First-principles data

* β-Si3N4 [P63/m], C on N's site next to interstitial O: DFT-HSE06 (remark: the host may rearrange around C_N–O_i(-3)) (-1/-3) CTL above the VBM 4.13 eV, (-1/-3) CTL below the CBM 1.64 eV
* CdGaON [Pca21]: DFT-r2SCAN (remark: without LO-TO splitting) ω_max(Γ) 700 cm⁻¹
* Ca₄SeSr₂Te₅ [C2/m, #12]: GW (G0W0 from PBE) computed band gap Eg 2.8 eV
* CuGaHg₂Te₄ [I4̄2m, #121]: r2SCAN+rVV10 DOS at EF with SOC 0.007 per eV per atom
* PbS3 [P21/m], (102) surface, ending in Pb (out of PbS) over S (out of PbS) and S: r2SCAN+rVV10 outward shift δz of outer Pb atoms with respect to mid-slab -0.05 Å
* Cu₈Ni₂Zn [C2/m, #12]: DFT-r2SCAN magnitude of e²qQ/h at the Zn site 5.65 MHz, highest-frequency Zn NQR line 1.70 MHz
* Ni2RhSb [P4/mmm]: DFT-r2SCAN elastic stiffness C11 307 GPa, elastic stiffness C12 158 GPa, elastic stiffness C13 149 GPa, elastic stiffness C33 281 GPa, elastic stiffness C44 99.3 GPa, elastic stiffness C66 82.5 GPa
* CCr₃Ni₂ [P4₁32, #213]: DFT-r2SCAN formation enthalpy 0.1 eV/atom
* Cd₂Hg [I4/mmm, #139]: DFT-r2SCAN EFG Vzz (Cd) -10.8 ×10²¹ V/m², asymmetry parameter η of the Cd EFG tensor 0.00
* amorphous Al42Y32Hf26 oxynitride with 35% N: r2SCAN+rVV10 (remark: a learned potential made the glass) optical relative permittivity ε_opt 4.39, static dielectric constant 16.3
* KLiPtCl6 [P312]: r2SCAN+rVV10 E above hull 60 meV/atom, cohesive energy Ec 3.22 eV/atom, ρ 3.23 g cm⁻³, formation energy E_f calculated with spin–orbit coupling (SOC) -1.390 eV/atom
* Cs3MnF7 [P4/mbm]: r2SCAN+U EFG Vzz (Mn) -0.38 ×10²¹ V/m², asymmetry parameter η of the Mn EFG tensor 0.68, magnitude of e²qQ/h at the Mn site 3.06 MHz, highest-frequency Mn NQR line 0.854 MHz
* CaAu10Bi [Pmmm]: DFT-r2SCAN unscreened free-carrier plasma energy ħω_p 4.47 eV, minimum unscreened ħω_p over polarizations 3.75 eV, plasmonic figure of merit −ε′/ε″ at 633 nm 0.77, solar absorptance of an opaque sample 35 %, visible transmittance T_vis at a film thickness of 10 nm 35 %, spectral extent of optical hyperbolicity 0.00 eV
* Fe₇Ni₂ [P3̄m1, #164]: DFT-r2SCAN shear modulus 89 GPa, modulus of elasticity 229 GPa
* C49-TiSi₂(021)/Si(110):La_Ti, interface site, 1.19×10¹⁴/cm²: DFT-r2SCAN (remark: an idealized interface; this method failed its lab check) dopant-induced shift of the electron Schottky barrier -0.03 eV
* IrMg₃ [Pnma, #62]: DFT-r2SCAN reflectance at 450 nm 58 %, reflectance at 550 nm 59 %, reflectance at 633 nm 59 %, reflectance at 650 nm 59 %
* Ba2Cd3Ge [R-3m]: DFT-PBEsol frequency of the lowest Γ-point optical mode (negative values denote imaginary frequencies) 51.70 cm⁻¹
* Zr2Mo3Si4 [P21/c]: DFT-r2SCAN free-carrier plasma frequency 2.80 eV, root-mean-square Fermi velocity 2.73 ×10⁵ m/s, ρλ 18.5 ×10⁻¹⁶ Ω m², minimum plasma energy ħω_p 2.61 eV, max. plasma freq. 2.90 eV, product of resistivity and electron mean free path along the most favourable axis 16.8 ×10⁻¹⁶ Ω m²
* SrRh2Ga2 [Fddd]: DFT-PBEsol ρ 7.23 g cm⁻³, energy relative to the most stable decomposition products -12 meV/atom, electronic DOS g(EF) 0.05 per eV per atom
* AgMg₄Pt₂ [I4/mmm, #139]: DFT-r2SCAN average volume per atom 17 Å^3/atom
* Cl₆Cu₂InTl [R3̄, #148], under an applied pressure of 2 GPa: vdW-DF-cx (remark: doubtful: it relaxed to a cell whose proportions differ from the given one's by over 8%) frequency of the lowest Γ-point optical mode (negative values denote imaginary frequencies) -32.18 cm⁻¹
* BaGa₄O₇ [P6₃/m, #176]: r2SCAN + spin-orbit coupling r2SCAN band gap with spin-orbit coupling 3.82 eV
* Ti2V3Co [R-3m]: DFT-r2SCAN volume-specific absorption cross-section σ_abs/V of a small sphere in H₂O (400–700 nm) 12 μm²/μm³, volume-specific absorption cross-section σ_abs/V of a small sphere in H₂O (700–1350 nm) 2.8 μm²/μm³
* Ta₁₇.₉Hf₁₂.₄O₆₉.₇ glass: r2SCAN+rVV10 (remark: a learned potential made the glass; this method failed its lab check; its conductivities tend to be low) Allen-Feldman thermal conductivity at 300 K 0.712 W/(m K), thermal diffusivity α at 300 K 0.310 mm²/s
* Br₆LaY [C2/m, #12]: DFT-HSE06 computed band gap Eg 4.5 eV
* B₇FMn₃O₁₃ [R3c, #161]: r2SCAN+U electron effective mass m* 0.92 m₀
* PdSiSO2 [Pmma], at 4 GPa: r2SCAN+rVV10 frequency of the lowest Γ-point optical mode (negative values denote imaginary frequencies) 121.6 cm⁻¹
* Ag₃Cl₆I₂U [C2/m, #12]: r2SCAN+U shortest U–Cl distance 2.54 Å, shortest Ag–I distance 2.77 Å
* Li2Si3O7 [Pbcm], -1.6% uniaxial strain along [100]: rigid-ion Morse (force field) average volume per atom 12 Å^3/atom; vs observed: unstrained Li2Si3O7 (Pbcm): volume = 11.95 Å³/atom (298 K, diffraction)
* Ba2Bi2CuZnF14 [C2/c]: DFT-r2SCAN net magnetic moment μ 0.1 μB per atom
* Ag₂MgS₄Sn [I4̄, #82], negative charge carriers (e⁻): HSE06 + spin-orbit coupling thermopower at 300 K for a doping level of 1e+18 cm⁻³ -303 uV/K, thermopower at 300 K for a doping level of 1e+19 cm⁻³ -128 uV/K, thermopower at 300 K for a doping level of 1e+20 cm⁻³ -35 uV/K
* Ag₃BaCa₂ [P4/mmm, #123]: DFT-r2SCAN formation enthalpy -0.3 eV/atom